Simulation summary

PaFrTe$_{3}$ (space group Pm$\bar{3}$m) | r2SCAN+rVV10 shifted to the HSE06 gap | refractive index at long wavelengths: 3.51 | electronic permittivity: 12.3 | refractive index at 589 nm: 2.68 | onset of direct absorption at 1 per μm: 0.91 eV | calculated onset above band gap: 0.06 eV | onset of direct absorption at 10 per μm: 0.97 eV
LiRa4Bi3O12 (space group Im-3m) | DFT-r2SCAN | electrons per atom (filled shells, Bi 6s): 1.0 | band centre from the valence band top (filled shells, Bi 6s): -8.45 eV | electrons per atom (filled shells, Bi 6p): 1.1 | band centre from the valence band top (filled shells, Bi 6p): -3.67 eV | electrons per atom (filled shells, O 2p): 5.1 | band centre from the valence band top (filled shells, O 2p): -1.39 eV
Nb$_{3}$TiO$_{6}$ (space group R$\bar{3}$) | r2SCAN+U | nearest neighbours (Ti–O): 1.88 Å | nearest neighbours (Nb–O): 2.05 Å
mercury(II) hydroxide nitrate (space group P2$_{1}$/c), Li incorporated on the Hg sublattice (Li$_{Hg}$) | r2SCAN+rVV10 with HSE06 band edges | unpaired electrons (charge +1): 0.00 | unpaired electrons (charge 0): 1 | unpaired electrons (charge -1): 0.00
arsenopyrite-type RuSbTe | HSE06+SOC | undoped Seebeck coefficient (best conducting, 600 K): 256 μV/K | undoped Seebeck coefficient (best conducting, 900 K): 108 μV/K | undoped Seebeck coefficient (second, 600 K): 563 μV/K | undoped Seebeck coefficient (second, 900 K): 377 μV/K | undoped Seebeck coefficient (third, 600 K): 370 μV/K | undoped Seebeck coefficient (third, 900 K): 195 μV/K
IrCa$_{7}$N$_{6}$ (space group Ibam) | r2SCAN shifted to the HSE06 gap | refractive index at long wavelengths: 2.88 | electronic permittivity: 8.32 | refractive index at 589 nm: 2.26 | birefringence at long wavelengths: 0.767 | birefringence at 589 nm: 0.773 | onset of direct absorption at 1 per μm: 1.27 eV
Cu$_{8}$Ru (space group I4/mmm), at 9 GPa | DFT-r2SCAN | lowest optical phonon at the zone centre (negative if imaginary): 153.0 cm⁻¹
Cd$_{2}$KNaAs$_{2}$ (space group P4mm) | PET-OMAD-S (machine-learned potential) | shear modulus (Hill average): 14.53 GPa | Young's modulus (Hill average): 37.09 GPa | elastic constant C11: 64.50 GPa | elastic constant C12: 13.92 GPa | elastic constant C13: 16.91 GPa | elastic constant C33: 34.14 GPa
VLiRb$_{2}$I$_{6}$ (space group C2/m) | r2SCAN+U+rVV10 shifted to the HSE06 gap | refractive index at long wavelengths: 2.10 | electronic permittivity: 4.40 | refractive index at 589 nm: 2.42 | birefringence at long wavelengths: 0.045 | birefringence at 589 nm: 0.110 | onset of direct absorption at 1 per μm: 1.91 eV
CaP$_{4}$O$_{11}$(010) (space group P2$_{1}$/c), outermost layer O, subsurface O, O, O, P and P, from the bulk band edges | DFT-r2SCAN | surface electron affinity: 2.8 eV
TiSiC$_{2}$ (space group P6$_{3}$mc) | DFT (LDA) | mean electron effective mass: 0.33 m_e
VNb$_{5}$Ta$_{2}$ (space group I4/mmm) | DFT-r2SCAN | sizes of spin moments (with spin-orbit coupling, V): 1.56 μB
largely disordered PbZr on amorphous HfO2 with 2 O/nm² between them | DFT-r2SCAN (remark: a learned potential made the glass; this method failed its lab check) | effective work function: 3.681 eV
SnMg$_{2}$AgSe$_{4}$ (space group I$\bar{4}$2m) | r2SCAN+rVV10 | mean Bader basin volume (Ag): 24.2 Å³ | mean Bader basin volume (Mg): 6.9 Å³ | mean Bader basin volume (Sn): 25.8 Å³ | mean Bader basin volume (Se): 39.6 Å³
calcium fluoride (space group Fm$\bar{3}$m), uniaxial ε_[110] = +2%, ε$_{⊥}$ = 0 | DFT-PBEsol | lowest optical phonon at the zone centre (negative if imaginary): 224.9 cm⁻¹ | mean electronic relative permittivity: 2.311 | long-wavelength refractive index (mean over directions): 1.520; vs expt.: unstrained CaF2 (fluorite, Fm-3m): electronic permittivity = 2.05 (300 K, FT-IR reflectivity and transmittance with Lorentz fit), refractive index = 1.433 (at 589 nm)
BiMgBa$_{2}$Sb (space group Cmc2$_{1}$) | r2SCAN+SOC (remark: The undoped crystal's own electrons and holes change the coefficient by 10 μV/K or more up to 10¹⁸ per cm³ at 900 K, and the second set's often at heavier doping and lower temperature too. Those values hang on the gap, and on giving electrons and holes the same relaxation time. r2SCAN usually makes a gap too narrow. HSE06 gives these bands a gap of 0.82 eV) | undoped conductivity over relaxation time (600 K): 0.0034 ×10¹⁸ per Ω m s | undoped conductivity over relaxation time (900 K): 0.064 ×10¹⁸ per Ω m s